Formula; Space group; Case; Method; Remark; Result; measured
tetragonal Br2CdI2TeZn2; I-4m2, no. 119; -; r2SCANh; -; magnetization M 0.00 μB per atom; -
monoclinic HfO2; P21/c; Lu on Hf's site next to S on O's site; hybrid DFT (HSE06); "Lu_Hf–S_O(+7) may not be converged; a level of Lu_Hf–S_O may be missing"; M_tot (q = +7) 0 μB; -
rhombohedral As2ScY; R-3m, no. 166; -; DFT (r2SCAN); -; volume per atom 22.6 Å3/atom; -
InGeO2; R3m; -; r2SCAN with the coupling to phonons; -; r2SCAN electronic specific heat coefficient γ, including any spin-orbit correction 3.42 mJ/(mol K²); -
Sc6Ag2Ga3Sn; I4mm; -; DFT-PBEsol; -; mean density of states in a window of roughly ±0.4 eV centred on EF 0.766 states/eV per atom; -
B-type O3Y2; -; -; DFT (r2SCAN); -; volume per atom 13.8 Å3/atom; O3Y2 (Ia-3): volume 14.87 Å³/atom (diffraction)
Fm-3m NbC(100) on Imm2 Cu2SnTe3(010); -; -; r2SCAN+rVV10; -; "W_sep 0.756 J/m^2; closest atomic contact across the interface 1.91 Å; Φ(NbC) − Φ(Cu2SnTe3) -0.898 eV"; -
hexagonal Ge2SiZr6; P-62m, no. 189; -; DFT (r2SCAN); -; "zirconium 4d density of states at the Fermi energy per eV per zirconium atom 0.62; germanium 4s density of states at the Fermi energy per eV per germanium atom 0.006; germanium 4p density of states at the Fermi energy per eV per germanium atom 0.15; silicon 3p density of states at the Fermi energy per eV per silicon atom 0.050"; -